DFT results

crystal	symmetry	system	theory	result	measured
La$_{3}$Lu$_{5}$O$_{12}$	Pm	-	PBE	formation energy from the elements -3.44 eV atom⁻¹	-
GeS(11-20)	R3m	3.8 Å thick film	HSE06@PBE	calculated direct band gap 2.190 eV	bulk GeS (Pnma): smallest direct gap 1.59 eV (single crystal, 295 K, photoreflectance)
half-Heusler NiSbZn	-	-	r2SCAN, for the best-conducting or the mean polarisation	lowest plasmon excitation energy (polarization-averaged or polarized along the best-conducting direction) 15.91 eV	-
AlOs$_{2}$Si	Fm-3m	-	PBE	magnetic moment per atom 0.00 μ_B/atom	-
AgCs$_{2}$LiPo$_{2}$	Pmma	-	HSE06	calculated VBM–CBM gap 1.44 eV	-
Ge$_{3}$IrU	I4mm	-	PBE	volumetric mass density 11.13 g/cc; formation energy with respect to competing phases 95 meV atom⁻¹; cohesive energy (E$_{coh}$) 5.25 eV atom⁻¹; electronic DOS g(E$_{F}$) 1.11 per eV per atom	-
FK$_{2}$O$_{3}$Ta	I4mm	-	r2SCAN	formation energy from the elements -2.92 eV atom⁻¹	-
Fe2Co	Fmmm	(010) surface, 10.1 Å film	PBE	work function φ 4.83 eV	-
BiNp$_{2}$O$_{2}$	I4/mmm	-	PBE	volumetric mass density 11.74 g/cc; formation energy with respect to competing phases -121 meV atom⁻¹; cohesive energy (E$_{coh}$) 5.82 eV atom⁻¹; electronic DOS g(E$_{F}$) 1.93 per eV per atom	-
rock-salt BaO	Fm-3m	-	HSE06	formation energy from the elements -2.56 eV atom⁻¹	formation enthalpy -2.892 eV/atom (cubic, 293 K)
rock-salt LaP	Fm-3m	-	r2SCAN	Voigt–Reuss–Hill shear modulus 47.70 GPa; Young's modulus E in the Hill approximation 118.4 GPa; elastic stiffness constant C$_{11}$ 168.9 GPa; elastic stiffness constant C$_{12}$ 29.95 GPa; elastic stiffness constant C$_{44}$ 36.94 GPa; Poisson's ratio from the Hill-averaged bulk and shear moduli 0.241	-
ZrO2	P42/nmc	at 5 GPa	PBE	cell volume per atom 11.2 Å³/atom	ZrO2 (P42/nmc) at ambient pressure: volume 11.13 Å³/atom (diffraction)
KLiTa2O6	R3	-	MACE-MPA-0 (machine-learned potential)	elastic stiffness constant C$_{11}$ 151.5 GPa; elastic stiffness constant C$_{12}$ 9.11 GPa; elastic stiffness constant C$_{13}$ 33.10 GPa; elastic stiffness constant C$_{33}$ 199.5 GPa; elastic stiffness constant C$_{44}$ -40.94 GPa	-
half-Heusler PdSbTi	-	compare: mixture	LDA	DFT-LDA bandgap E$_{g}$ 0.00 eV	-
AsPd$_{6}$	P4/mmm	-	r2SCAN	magnetic moment per atom 0.00 μ_B/atom	-
Ge$_{2}$O$_{6}$Si	P-31m	-	HSE06	calculated VBM–CBM gap 4.28 eV	-